[r2SCAN] GaPO3Se (P1, #1): elastic stiffness constant C24 = -4.8 GPa, elastic stiffness constant C25 = -0.2 GPa, elastic stiffness constant C26 = 0.8 GPa, elastic stiffness constant C34 = 10.7 GPa, elastic stiffness constant C35 = 2.2 GPa, elastic stiffness constant C36 = 2.7 GPa
[mBEEF] HfMnIrRh (F-43m, #216): cell volume per atom = 15 Å³ per atom
[vdW-DF2] InN (F-43m), -0.8% biaxial strain in the (001) plane (remark: without LO-TO splitting): ω_max(Γ) = 415 1/cm [experiment: InN (F-43m): highest zone-centre phonon = 457 cm⁻¹ (film, Raman scattering)]
[r2SCAN] CaNbF6 (C2/m): isochoric specific heat capacity (298 K) = 0.701 J/g·K